* Sc4C2PS [P-6m2]: DFT (r2SCAN) states at the Fermi level 0.15 per eV per atom
* YPdSi2 [Cmcm]: DFT (r2SCAN) unscreened plasma energy of free electrons 4.85 eV, least unscreened plasma energy over polarisations 3.90 eV, lowest plasmon 16.58 eV, plasmonic quality −ε1/ε2 at 633 nm 0.00, sunlight absorbed by an opaque piece 43 %, daylight through a 10 nm film 29 %
* V4WFe5 [P4/mmm]: DFT (r2SCAN) formation energy 0.01 eV/atom
* MgAl2Se4, indium dopant on an aluminum site (In_Al) in a sheet, sublattice concentration 1/8: DFT (r2SCAN) electron affinity 3.66 eV
* CmIr2P2 [P4/nmm]: DFT (r2SCAN) net moment 0.00 μB per formula unit
* PbInAlCl6 [P312]: r²SCAN+rVV10 volume 29.4 Å³/atom
* γ-Ge3N4, -1.6% equibiaxial strain in (110): hybrid DFT (HSE06) onset of strong absorption (10 per μm) 5.515 eV, reflectance at 589 nm 16.06 %, refractive index at 589 nm 2.337, extinction coefficient at 589 nm 0.000, refractive index at 193 nm 2.976, extinction coefficient at 193 nm 0.419; vs experiment: unstrained Ge3N4 (Fd-3m): refractive index 2.4 (Brillouin scattering combined with laser ultrasonics)
* BaPt3P3 [Pm-3n]: DFT (r2SCAN) interband ε2 (3 eV) 4.3, interband ε2 (5 eV) 6.3
* YSi2 (103) (I4_1/amd) grown on LaCu2 (0001) (P6/mmm): r²SCAN+rVV10 work of separation 2.55 J/m², shortest distance across 2.26 Å, contact potential -0.0510 eV
* Cs2La2PaS6 [C2/m]: r²SCAN+rVV10 energy above hull 32 meV/atom, cohesive energy 5.32 eV/atom, density 4.27 g/cm³, formation energy with spin-orbit coupling -2.111 eV/atom
* TiW2Ni [Pmm2]: DFT (r2SCAN) formation energy -0.14 eV/atom
* amorphous GeO2, interstitial Li, mean over sites: hybrid DFT (HSE06) (remark: this method failed its lab check; a learned potential made the glass) transition level above valence band (+1/0) 4.95 eV, transition level below conduction band (+1/0) 0.27 eV
* Cu2HgSnTe2S2 [Fmm2], n-type carriers: r²SCAN + SOC (remark: The undoped crystal's own electrons and holes change the coefficient by 10 μV/K or more up to 10¹⁹ per cm³ at 300 K, up to 10²⁰ at 600 K and up to 10²⁰ at 900 K, and the second set's often at heavier doping and lower temperature too. Those values, of which some even have their sign reversed, hang on the overlap, and on giving electrons and holes the same relaxation time. r2SCAN can close a real gap. HSE06 gives these bands a gap of 0.23 eV) highest power factor over relaxation time (300 K) 1.9 ×10¹⁰ W/(m K² s), highest power factor over relaxation time (600 K) 6.9 ×10¹⁰ W/(m K² s), highest power factor over relaxation time (900 K) 14 ×10¹⁰ W/(m K² s)
* HfZrTi2Ni4Ge4 [Pm]: HISS bulk modulus 167 GPa
* Mg8ZnGa2 [Immm]: DFT (r2SCAN) electrons per atom (filled shells, Zn 3d) 10, band centre from the Fermi level (filled shells, Zn 3d) -7.50 eV, electrons per atom (filled shells, Ga 4s) 1.7, band centre from the Fermi level (filled shells, Ga 4s) -6.48 eV, electrons per atom (filled shells, Ga 4p) 3.9, band centre from the Fermi level (filled shells, Ga 4p) -2.62 eV
* MgAgZn2 [I4/mmm]: hybrid DFT (HSE06) bulk modulus 66 GPa